Simulation summary

## La3Rh2 (R-3), neutral vacancy on the Rh sublattice, cell size N_atoms = 30
r2SCAN+SOC results
D(E) averaged from about 0.4 eV below to about 0.4 eV above EF: 0.824 states/eV per atom

## Fe3PtPdNi7 (Pmmm), shear strain of +1.8% between the [010] and [001] directions
BEEF-vdW results
D(E) averaged from about 0.4 eV below to about 0.4 eV above EF: 0.941 states/eV per atom
spin polarization near EF: -64.27 %
largest atomic spin magnetic moment: 2.985 μ_B

## Hf4CN2 (I-4m2)
GGA-PBEsol results
D(E) averaged from about 0.4 eV below to about 0.4 eV above EF: 0.479 states/eV per atom

## BaCo2Ga2 (I4/mmm)
v2-sregTM results
D(E) averaged from about 0.4 eV below to about 0.4 eV above EF: 0.713 states/eV per atom

## Sn4SeS3Te4 (Cm)
r2SCAN+D3(BJ) results
D(E) averaged from about 0.4 eV below to about 0.4 eV above EF: 0.177 states/eV per atom

## Hf3Cu (P4/mmm), Ni-on-Cu substitution, 1 out of 8
BEEF-vdW results
D(E) averaged from about 0.4 eV below to about 0.4 eV above EF: 0.916 states/eV per atom

## RbAu3Sn (R3m)
GGA-PBEsol results
D(E) averaged from about 0.4 eV below to about 0.4 eV above EF: 0.211 states/eV per atom

## In4Al2N3P3 (P3m1)
WC results
D(E) averaged from about 0.4 eV below to about 0.4 eV above EF: 0.079 states/eV per atom

## Ti2ZnN (P63/mmc)
r2SCAN+rVV10 results
D(E) averaged from about 0.4 eV below to about 0.4 eV above EF: 0.492 states/eV per atom

## B2 NiAl, Cu-on-Al substitution, 1 out of 16
r²SCAN results
D(E) averaged from about 0.4 eV below to about 0.4 eV above EF: 0.460 states/eV per atom

## V5S8 (C2/m), Cd-on-vanadium substitution (site 1 of 3), 1 out of 10
GGA-PBEsol results
D(E) averaged from about 0.4 eV below to about 0.4 eV above EF: 0.670 states/eV per atom
spin polarization near EF: 11.58 %
total magnetic moment per cell: 3.561 μ_B
largest atomic spin magnetic moment: 1.454 μ_B

## NpGa3 (P4/mmm), uniaxial strain ε = +0.75% along [110]
PBEsol+SOC results
remark: not the ground state
D(E) averaged from about 0.4 eV below to about 0.4 eV above EF: 1.524 states/eV per atom
largest atomic spin magnetic moment: 3.030 μ_B
maximum magnitude of the site-projected orbital moment: 3.032 μ_B
expt.: unstrained NpGa3 (Pm-3m): ordered moment = 1.5 μB (for Np, Mössbauer spectroscopy)

## Ge3Ga2Se3Te3 (R3m)
TM results
D(E) averaged from about 0.4 eV below to about 0.4 eV above EF: 0.206 states/eV per atom

## Ba2Cu4SnGe3 (P-4m2), neutral Cu on the Ge site (4-fold site), cell size N_atoms = 30
GGA-PBEsol results
remark: doubtful: it relaxed to a cell whose proportions differ from the given one's by over 8%
D(E) averaged from about 0.4 eV below to about 0.4 eV above EF: 0.498 states/eV per atom

## Sr4Ir4AlCdSi2 (I4mm)
HSE results
D(E) averaged from about 0.4 eV below to about 0.4 eV above EF: 0.339 states/eV per atom

## Zr5Te4 (I4/m), Bi-on-Zr substitution (12-fold site), 1 out of 15
GGA-PBEsol results
D(E) averaged from about 0.4 eV below to about 0.4 eV above EF: 0.566 states/eV per atom

## B20 PtAl (P213), Au substituting for Pt, 1 in 32
r²SCAN results
D(E) averaged from about 0.4 eV below to about 0.4 eV above EF: 0.151 states/eV per atom

## LaPtGe (Fdd2)
optB86b-vdW results
D(E) averaged from about 0.4 eV below to about 0.4 eV above EF: 0.676 states/eV per atom

## Ta2Se (P4/nmm), Ca substituting for Ta (13-fold site), 1 in 16
r2SCAN+D3(BJ) results
D(E) averaged from about 0.4 eV below to about 0.4 eV above EF: 0.398 states/eV per atom

## Ba6FeCoC8 (P-1)
HSE results
D(E) averaged from about 0.4 eV below to about 0.4 eV above EF: 0.307 states/eV per atom
spin polarization near EF: -6.97 %
largest atomic spin magnetic moment: 2.306 μ_B

## Cu2ZnO4 (Fd-3m)
GGA-PBEsol results
D(E) averaged from about 0.4 eV below to about 0.4 eV above EF: 0.547 states/eV per atom
spin polarization near EF: 16.99 %
largest atomic spin magnetic moment: 0.770 μ_B
total energy with respect to the I41/a structure: 15.97 meV atom⁻¹

## La6IrCo (R-3)
AM05 results
D(E) averaged from about 0.4 eV below to about 0.4 eV above EF: 1.171 states/eV per atom

## FeIr3 (P4/mmm)
HSE results
D(E) averaged from about 0.4 eV below to about 0.4 eV above EF: 0.712 states/eV per atom
largest atomic spin magnetic moment: 3.644 μ_B

## Mo3VS8 (P63/mmc)
GGA-PBEsol results
D(E) averaged from about 0.4 eV below to about 0.4 eV above EF: 0.352 states/eV per atom

## ZnIrBr6 (P3)
SG4 results
D(E) averaged from about 0.4 eV below to about 0.4 eV above EF: 0.633 states/eV per atom

## NbMoRuC (P-6m2), Ta substituting for Nb, 1 in 8
HSE results
D(E) averaged from about 0.4 eV below to about 0.4 eV above EF: 0.462 states/eV per atom

## Bi2Ir2O7 pyrochlore
LDA results
D(E) averaged from about 0.4 eV below to about 0.4 eV above EF: 0.344 states/eV per atom

## WSi4C5 (R3m), Nb-on-W substitution, 1 out of 4
vdW-DF-cx results
D(E) averaged from about 0.4 eV below to about 0.4 eV above EF: 0.216 states/eV per atom

## Pt3O4 (Pm-3n)
r²SCAN results
D(E) averaged from about 0.4 eV below to about 0.4 eV above EF: 0.619 states/eV per atom

## Ti2V3Si4 (P21/c)
r²SCAN results
D(E) averaged from about 0.4 eV below to about 0.4 eV above EF: 0.494 states/eV per atom

## In6GaN7 (R-3)
GGA-PBEsol results
D(E) averaged from about 0.4 eV below to about 0.4 eV above EF: 0.130 states/eV per atom

## NbIrCo2 (Ama2)
LDA results
D(E) averaged from about 0.4 eV below to about 0.4 eV above EF: 1.024 states/eV per atom
largest atomic spin magnetic moment: 0.003 μ_B